First-principles data

Within MACE-MPA-0 (machine-learned potential), Sc5AlGaN7 in R3m (-1% (0001) biaxial strain) is found to have a V/N of 11 A^3/atom.
Ca2LaPt2PdGa3 in Amm2 was studied in MACE-MPA-0 (machine-learned potential), where its V/N equals 21 A^3/atom.
Within PBEsol, CaYSe2 in R-3m is found to have a V/N of 24 A^3/atom.
BaBiSe2F in P4/nmm was studied in optB86b-vdW, where its V/N equals 27 A^3/atom.
Within EAM (force field), FePtAl2 in P4/mmm is found to have a V/N of 14 A^3/atom.
Within MACE-MPA-0 (machine-learned potential), Sc2RhCoGa4 in Amm2 is found to have a V/N of 16 A^3/atom.
Fe2Co3Ge in P-3m1 was studied in MACE-MPA-0 (machine-learned potential), where its V/N equals 12 A^3/atom.
delafossite silver aluminum oxide in R-3m was studied in BLYP, where its V/N equals 12 A^3/atom. Measurements on AgAlO2 (P63/mmc) find a volume of 11.09 Å³/atom (diffraction).
Within r²SCAN+rVV10, Ba2Rh3PdBi4 in P-4m2 is found to have a V/N of 25 A^3/atom.
CuCoS4 in P21/c was studied in r2SCAN, where its V/N equals 15 A^3/atom.
CsBePuS3 in P21/m was studied in r²SCAN+rVV10, where its V/N equals 28 A^3/atom.
BaCrPdAs2 in I-4m2 was studied in r2SCAN, where its V/N equals 23 A^3/atom.
Within r2SCAN, Ba3In3Ga in C2/m is found to have a V/N of 36 A^3/atom.
Within r²SCAN+rVV10, C9H11ClN2O in P-1 is found to have a V/N of 10 A^3/atom. Experimentally, it has a volume of 10.41 Å³/atom (293 K, diffraction).
Within SOGGA, Hg2ZnSe3 in P3m1 (at 8 GPa) is found to have a V/N of 24 A^3/atom.
Within r2SCAN, BaCa(CO3)2 in C2/c is found to have a V/N of 13 A^3/atom. Experimentally, BaCa(CO3)2 (P21) has a volume of 13.45 Å³/atom (diffraction).
Within PBEsol, YMoO3 in Pnma (+1.2% uniaxial strain parallel to [001]) (remark: not the ground state; doubtful) is found to have a V/N of 12 A^3/atom.
Within PET-OMAD-S (machine-learned potential), In3AlAsSb3 in P3m1 is found to have a V/N of 32 A^3/atom.
Mg3BN3 in P4/mmm was studied in rSCAN, where its V/N equals 11 A^3/atom. Experimentally, Mg3BN3 (P63/mmc) has a volume of 12.46 Å³/atom (diffraction).
Within vdW-DF-cx, ZrTi3Si3Ge in Pm is found to have a V/N of 16 A^3/atom.
Within MACE-MPA-0+D3(BJ) (machine-learned potential), HgTeSeS in C2/m (remark: doubtful: it relaxed to a cell whose proportions differ from the given one's by over 8%) is found to have a V/N of 26 A^3/atom.
VFe14Ga in Cmmm was studied in r2SCAN, where its V/N equals 12 A^3/atom.
Within r²SCAN+U, BaLa2O4 in R-3m is found to have a V/N of 18 A^3/atom.
Ag5Zn4 in I4/mmm was studied in r2SCAN, where its V/N equals 16 A^3/atom.